Calculated properties

We ran r2SCAN+rVV10 on C17H14ClFN2O (P-1) and found that its average C Bader charge is 0.16 e, its average H Bader charge is 0.07 e, its average O Bader charge is -1.24 e, its average N Bader charge is -0.81 e, its average Cl Bader charge is -0.27 e and its average F Bader charge is -0.69 e.

When Al₁₂Mn (#204) is calculated with DFT-r2SCAN, the pressure coefficient dω/dp of the highest optical phonon is 7.5 cm-1/GPa, the γi of the highest-frequency mode is 1.68, the minimum mode Grüneisen parameter for frequencies at or above 50 cm-1 is 0.8 and the B0 is 81 GPa.

When RbCdCl3 (P63/mmc) (-1.5% biaxial strain in the (10-10) plane) is calculated with DFT-HSE06, the cell volume per atom is 29.6 A^3/atom. Experimentally, unstrained RbCdCl3 (Pnma) has a volume of 26.90 Å³/atom (diffraction).

We ran DFT-r2SCAN on CuPtZr₄ (#65) and found that its lowest ω_opt(Γ) (< 0 if imaginary) is 53.86 cm⁻¹.

We ran r2SCAN+rVV10 on AuAgTe₂ (#71) and found that its (ρλ)_max (worst transport axis) is 31.4 ×10⁻¹⁶ Ω m².

We ran DFT-PBEsol on BiInTe2 (R3m) and found that its cell volume per atom is 33.1 A^3/atom.

We ran DFT-r2SCAN on PtNbTa₃ (#11) and found that its EFG tensor eigenvalue Vzz for Nb is 5.32 ×10²¹ V/m², its electric field gradient asymmetry η at the niobium nucleus is 0.52, its magnitude of e²qQ/h at the Nb site is 41.2 MHz and its highest-frequency Nb NQR line is 6.71 MHz.

When the Oᵢ defect in melt-quenched amorphous Y–O (40 at.% Y and 60 at.% O) (mean over sites) is calculated with DFT-HSE06 (remark: this method failed its lab check; a learned potential made the glass; only 3 of 6 sites gave a value), the effective Hubbard correlation energy U of the defect in the 0 charge state is 1.20 eV.

When O vacancy in Li2PdO2 (Immm) is calculated with r2SCAN with HSE06 band edges (remark: further charges may be stable), the number of unpaired electrons in the 0 charge state is 0.00 and the number of unpaired electrons in the -1 charge state is 1.

When Ag₃MgBa₃ (#12) is calculated with DFT-r2SCAN, the EFG tensor eigenvalue Vzz for Mg is 0.31 ×10²¹ V/m², the electric field gradient asymmetry η at the magnesium nucleus is 0.79, the magnitude of e²qQ/h at the Mg site is 1.49 MHz and the highest-frequency Mg NQR line is 0.409 MHz.

When Rb₂Si₂Se₅ (#15) (-1.2% biaxial strain in the (001) plane) is calculated with GW (G₀W₀@PBEsol), the calculated smallest valence-to-conduction band gap at the same k-point is 3.847 eV.

When HgBeGe₂As₄ (#40) is calculated with DFT-r2SCAN, the cell volume per atom is 22.5 A^3/atom.

We ran DFT-r2SCAN on Au₂GeBi (#160) and found that its magnitude of e²qQ/h at the Bi site is 19.9 MHz and its highest-frequency Bi NQR line is 3.31 MHz.

When HfSe₂ (hafnium diselenide) (#164) is calculated with r2SCAN+rVV10, the phonon thermal conductivity κph in the direction where it is highest, from the Boltzmann equation with r2SCAN at room temperature is 11.35 W/mK.

When cubic gallium arsenide is calculated with DFT-HSE06, the high-frequency dielectric constant ε∞ is 10.8, the optical refractive index is 3.29, the birefringence is 0.000, the normal-incidence reflectance below the band gap is 0.285 and the clamped-ion polarisability is 8.32 Å³ per formula unit. As measured, GaAs (F-43m) has an electronic permittivity of 10.9 (cubic) and a refractive index of 3.3 (298 K).

When Fm3̄m TiN(100) on top of F4̄3m AlP(110) is calculated with r2SCAN+rVV10 with HSE06 band edges (remark: this method failed a lab check: a barrier's change between two metals on one substrate), the Schottky barrier Φn is 0.71 eV and the Schottky barrier Φp is 1.55 eV.

We ran r2SCAN+rVV10 on C₉H₉NNaO₇PS (#2) and found that its magnitude of e²qQ/h at the S site is 38.8 MHz and its highest-frequency S NQR line is 21.3 MHz.

When the Im3̄m Nb(100)/P6₃/mmc GaSe(0001) interface, coincidence cell 2 is calculated with r2SCAN+rVV10 (remark: this method failed a lab check: work of separation), the work per unit area to separate the interface into two free surfaces is 2.09 J/m^2.

When L-Mg₂NF is calculated with DFT-r2SCAN, the magnitude of e²qQ/h at the N site is 0.011 MHz, the highest-frequency N NQR line is 0.009 MHz, the EFG tensor eigenvalue Vzz for F is -1.52 ×10²¹ V/m² and the electric field gradient asymmetry η at the fluorine nucleus is 0.00.

We ran DFT-r2SCAN on Hf₃Se₄ (#12) and found that its density of states at the Fermi level is 0.44 per eV per atom.

When Mg₂Si₅N₈ (#9) is calculated with DFT-r2SCAN, the minimum Si–N interatomic distance is 1.69 Å and the minimum Mg–N interatomic distance is 2.08 Å.

We ran r2SCAN+D4 on Zn₂CuMg (#65) (on the lattice of MgAgZn2) and found that its mean density of states in a window of roughly ±0.2 eV centred on EF is 0.286 states/eV per atom and its ⟨vF⟩ is 10.75 10⁵ m/s.

We ran DFT-r2SCAN on CaSc3Ga4 (P4/mmm) and found that its avg. Bader vol. (Ca) is 13.2 Å3, its avg. Bader vol. (Sc) is 12.7 Å3 and its avg. Bader vol. (Ga) is 26.7 Å3.

When InHg₂CuS₄ (#8) is calculated with WC (remark: doubtful: it includes the strain energy of another functional's geometry), the E_f is -0.34 eV/atom.